DFT results

Calculations on ordered Hf<sub>0.25</sub>Zr<sub>0.75</sub>O<sub>2</sub> [P-1] with r²SCAN yield an electron Frohlich coupling of 2.97, an electron polaron binding of 254 meV, an electron polaron mass of 4.2 m_e and a mean longitudinal polar phonon of 83 meV.
With r²SCAN, we obtain for SrCaPt<sub>2</sub>Ga<sub>2</sub> [P-3m1] a reflectance (450 nm) of 55 %, a reflectance (550 nm) of 55 %, a reflectance (633 nm) of 56 % and a reflectance (650 nm) of 57 %.
With r2SCAN+rVV10, we obtain for Ba4TaP4 [P42/nmc] a bulk modulus of 44 GPa.
Calculations on FeV<sub>2</sub>O<sub>6</sub> [C2/c] with r2SCAN+U yield a calculated least direct gap of 1.08 eV.
With r²SCAN, we obtain for Mg<sub>3</sub>Pt<sub>2</sub>Si<sub>2</sub> [Pbcm] a states at Fermi level with spin-orbit coupling of 0.25 per eV per atom and a cohesive energy with spin-orbit coupling of 4.24 eV/atom.
With r2SCAN+rVV10 shifted to the HSE06 gap, we obtain for TaIBr<sub>3</sub> [Immm] a refractive index at long wavelengths of 2.40, an electronic permittivity of 5.75, a refractive index at 589 nm of 2.66, a birefringence at long wavelengths of 0.270, a birefringence at 589 nm of 0.374 and an onset of direct absorption at 1 per μm of 1.92 eV.
Calculations on HfTaPt4 [Pmmm] with HSE06 yield a calculated band gap of 0.00 eV.
With r2SCAN with HSE06 band edges, we obtain for Yb on Pb's site in Pb5Zr4TiO15 [Cm] (site 2a at -0.0 0 0.41) a zero phonon line (hole capture at charge 0) of 2.46 eV.
With r²SCAN, we obtain for NH4PbCl3 [R3] a mean Bader basin volume (N) of 17.0 Å³, a mean Bader basin volume (H) of 3.1 Å³, a mean Bader basin volume (Pb) of 24.9 Å³ and a mean Bader basin volume (Cl) of 34.8 Å³.
Calculations on lanthanum niobate [P2<sub>1</sub>/c] with r²SCAN yield a volume of 14.1 Å³/atom. As measured, LaNbO4 (C2/c) has a volume of 13.95 Å³/atom (diffraction).
With r2SCAN+U shifted to the HSE06 gap, we obtain for ZnCo3O7 [R-3] a calculated onset above band gap of 0.04 eV, an onset of direct absorption at 10 per μm of 2.47 eV, a direct absorption at 589 nm of 0.00 per μm and an efficiency of an ideal solar cell 0.5 μm thick by direct absorption of 15.0 %.
With r2SCAN+U and HSE06, we obtain for dolomite-type MnSn(BO<sub>3</sub>)<sub>2</sub> an electronic permittivity of 3.30, an ionic permittivity of 5.79, a refractive index of 1.82, a birefringence of 0.109, a reflectance below the gap of 0.084 and an electronic polarisability of 10.5 Å³ per formula unit. When it is measured, the refractive index is 1.854 (tusionite, at 589 nm).
With RPA@r2SCAN, we obtain for AgSbF<sub>4</sub> [P4/mmm] a formation energy of -1.82 eV/atom.
Calculations on CaYPt<sub>2</sub>Ga<sub>2</sub> [P-3m1] with r²SCAN yield a reflectance (450 nm) of 41 %, a reflectance (550 nm) of 52 %, a reflectance (633 nm) of 62 % and a reflectance (650 nm) of 63 %.
Calculations on Ba<sub>24</sub>Mn<sub>7</sub>NbO<sub>40</sub> [I-4m2] with r2SCAN+U yield a volume of 17.5 Å³/atom.
Calculations on CoPdO<sub>3</sub> [R3c] with PET-OMAD-S (machine-learned potential) yield an elastic constant C44 of 74.86 GPa, a Poisson's ratio (Hill average) of 0.361, a longitudinal speed of sound in a polycrystal of 6.685 km/s, a transverse speed of sound in a polycrystal of 3.116 km/s and an elastic Debye temperature of 489.9 K.